Calculated properties

Crystal	Space group	System	Theory	Remark	Result	experiment
CrF3 (chromium(III) fluoride)	R-3c, rhombohedral	-	GW (G0W0@r²SCAN)	-	computed E_gap 5.90 eV	-
TmCuMo2O8	C2/c	-	r2SCAN	-	ρ 6.76 g cm⁻³; decomposition energy (negative if stable) 3 meV per atom	-
HfInS	P4/nmm, tetragonal	-	PBEsol	-	ρλ along the c-axis 36.79 10⁻¹⁶ Ω m²	-
ZrN(100)/Zr2Si(001) interface	-	-	r²SCAN+rVV10	-	work of separation W_sep 3.23 J m⁻²; shortest distance across the interface 2.22 Å; contact potential difference Φ(ZrN) − Φ(Zr2Si) -1.88 eV	-
Fe7Te2I10	C2/m	-	r²SCAN+U+rVV10	the magnetic order is undecided	magnetization M 0.21 μB/atom	-
Hf2ZrGa3Al6	Fmmm, orthorhombic	(001)-plane biaxial strain: +1.6%	HSE06	-	average DOS within approximately ±0.4 eV of the Fermi level 0.247 states/eV per atom; strain energy 7.909 meV per atom; half-trace of the in-plane stress tensor (compression negative) 4.375 GPa	-
wurtz-stannite Cu2MgSiS4(010) slab	-	-	r2SCAN	-	valence band maximum below the vacuum level 5.29 eV	-
gupeiite (triiron silicide)	-	-	LDA	-	average DOS within approximately ±0.2 eV of the Fermi level 1.119 states/eV per atom; mean Fermi velocity ⟨v_F⟩ 1.617 10⁵ m/s; spin polarisation near the Fermi level 39.51 %; maximum atom-resolved spin moment 2.329 μ_B	ordered moment = 1.2 μB (for Fe)